DFT results

compound	space group	system	experiment	method	result
hexagonal Li2Ba2SbBi	P-6m2	Mg at the Li position (next to 3 Bi), 1 in 8	-	hybrid DFT (HSE06)	computed widest gap near the Fermi level 0.869 eV; computed gap between filled and empty levels 0.000 eV
monoclinic lanthanum iron phosphide (La2Fe12P7)	Pm	-	-	DFT (r2SCAN)	states at the Fermi level per eV per atom of its element (La 5d) 0.29; states at the Fermi level per eV per atom of its element (La 4f) 0.067; states at the Fermi level per eV per atom of its element (Fe 3d) 0.64; states at the Fermi level per eV per atom of its element (P 3p) 0.12
triclinic C15H15N3O2	P-1	at 2 GPa	C15H15N3O2 (P-1): a = 8.252, b = 8.511, c = 11.23 Å (single crystal, 120 K, single-crystal X-ray diffraction, on the paper's own axes)	rVV10	lattice constant a 7.951 Å; lattice constant b 8.024 Å; lattice constant c 10.59 Å; density 1.565 g/cm³; mean distance to the nearest neighbour 1.147 Å; shortest distance from H to its first shell of neighbours 1.035 Å
trigonal magnesium zirconium antimonide (MgZrSb2)	P-3m1	-	-	r2SCAN+rVV10	mean Bader basin volume (Mg) 6.6 Å³; mean Bader basin volume (Zr) 16.2 Å³; mean Bader basin volume (Sb) 39.3 Å³
Pu3GeC	P63/mmc	-	-	DFT (r2SCAN)	plasma frequency 1.27 eV; rms Fermi velocity 1.18 ×10⁵ m/s; resistivity times mean free path 42.6 ×10⁻¹⁶ Ω m²; lowest plasma frequency 0.54 eV; highest plasma frequency 2.05 eV; resistivity times mean free path along best axis 17.6 ×10⁻¹⁶ Ω m²
tetragonal cesium potassium sulfide (CsK3S2)	P-4m2	-	-	GAM	lowest optical phonon at the zone centre (negative if imaginary) 53.70 cm⁻¹
KZn2(BO3)Cl2	R32	interstitial H	-	hybrid DFT (HSE06)	transition level above valence band (+1/-1) 3.84 eV; transition level below conduction band (+1/-1) 1.74 eV
monoclinic intermetallic NiRh6Pt	C2/m	-	-	DFT (r2SCAN)	computed band gap with spin-orbit coupling 0.00 eV
monoclinic cesium yttrium hafnium oxide (CsYHf2O6)	P2/m	-	-	r2SCAN0	computed least direct gap 5.63 eV; density 6.06 g/cm³; energy above competing phases 65 meV/atom
orthorhombic strontium zirconium oxide (Sr4Zr3O10)	Pbca	-	-	DFT (r2SCAN)	nearest neighbours (Zr–O) 2.09 Å; nearest neighbours (Sr–O) 2.44 Å
triclinic C15H9BrN2O	P-1	-	-	r2SCAN+rVV10	mean Bader basin volume (C) 10.1 Å³; mean Bader basin volume (H) 6.1 Å³; mean Bader basin volume (O) 18.9 Å³; mean Bader basin volume (N) 19.7 Å³; mean Bader basin volume (Br) 34.3 Å³
tetragonal intermetallic NbVSn4	I4/mcm	-	-	DFT (r2SCAN)	net magnetic moment 0.01 μB per atom
tetragonal Mg2Co5SiB2	P4/mbm	-	-	DFT (r2SCAN)	mean Bader charge (Mg) 1.61 e; mean Bader charge (Co) -0.48 e; mean Bader charge (Si) 0.19 e; mean Bader charge (B) -0.51 e
orthorhombic yttrium nickel phosphide (Y2Ni8P)	Amm2	-	-	DFT (r2SCAN)	magnetisation 0.10 T; spin polarisation at Fermi level -20 %
trigonal Ga6Se5S	P3m1	at 1.5 GPa	-	r2SCAN+D3(BJ)-ATM	computed smallest direct gap 1.453 eV
monoclinic sodium uranium sulfide (Na2U3S8)	C2/m	-	-	r2SCAN+rVV10	electron density of states mass 2.5 m_e; effective density of conduction states at 300 K 9.8e+19 per cm³; distance to the next conduction band of its spin 0.29 eV; distance to the conduction bottom of the other spin 0.28 eV; hole mass 1.1 m_e; hole density of states mass 3.4 m_e